First-principles data

At the PBEsol level, an atomically thin sheet of NpTeO5 shows an E_form of -1.94 eV per atom.
At the SCAN level, tetragonal LaC2 (space group I4/mmm) shows an E_form of -0.30 eV per atom. When LaC2 (I4/mmm) is measured, the formation enthalpy is -17 kcal/mol (298 K).
At the WC level, TiNbAl (space group P6_3/mmc) (remark: doubtful: it includes the strain energy of another functional's geometry) shows an E_form of -0.33 eV per atom.
According to rev-vdW-DF2, HfZr3C2N2 (space group Pmmm) (remark: doubtful: it includes the strain energy of another functional's geometry) has an E_form of -1.60 eV per atom.
At the r²SCAN+U level, Cs2Cu3NiF10 (space group P-1) shows an E_form of -2.28 eV per atom.
According to HSE06, Na2PdC4 (space group P2_1/c) has an E_form of 0.32 eV per atom.
According to r²SCAN, Ag4Zn8Al (space group Pmm2) has an E_form of 0.01 eV per atom.
According to PBEsol, Cs2ZnGe3Se8 (space group P212121) has an E_form of -0.63 eV per atom.
According to HSE06, PbAl4O8 (space group C2/m) has an E_form of -2.54 eV per atom.
At the r²SCAN level, LuAlTa2O8 (space group P2) shows an E_form of -3.34 eV per atom.
At the r²SCAN level, Cr2As3 (space group C2/m) shows an E_form of -0.23 eV per atom.
At the optB86b-vdW level, WVTe4 (space group P-6m2) shows an E_form of -0.18 eV per atom.
At the vdW-DF3-opt2 level, Ga4Si2As2TeSe3 (space group P3m1) shows an E_form of -0.32 eV per atom.
According to LDA, Na2YSbSe4 (space group P2/m) has an E_form of -1.19 eV per atom.
At the r²SCAN level, K2BiIrO6 (space group Fm-3m) shows an E_form of -1.17 eV per atom.
At the r²SCAN+rVV10 level, MoTe2 (space group P-6m2) shows an E_form of -0.29 eV per atom. Measurements on MoTe2 (P21/m) find a formation enthalpy of -0.2902 eV/atom (powder, 298.15 K, quoted from O'Hare and Hope).
According to r²SCAN, Mg3Ag3Al2 (space group Immm) has an E_form of -0.10 eV per atom.
At the r²SCAN-L level, MnP-type PtSi shows an E_form of -0.55 eV per atom. As measured, it has a formation enthalpy of -120 kJ/mol (298.15 K).
At the PBEsol level, PbAu2SiSe4 (space group I222) (remark: doubtful: it relaxed to a cell whose proportions differ from the given one's by over 8%) shows an E_form of -0.25 eV per atom.
At the r²SCAN+rVV10 level, PbIrBr6 (space group C2/m) shows an E_form of -0.51 eV per atom.
According to r²SCAN, Al2Hf5N3 (space group R-3m) has an E_form of -1.31 eV per atom.
According to r²SCAN, Li3MgTi6V2N12 (space group P-1) has an E_form of -1.50 eV per atom.
According to r²SCAN, La3Mg4Sb5O21 (space group P1) has an E_form of -2.47 eV per atom.
According to LDA, Cs2Au2Zn2TeSe3 (space group Cm) (remark: doubtful: it includes the strain energy of another functional's geometry) has an E_form of -0.64 eV per atom.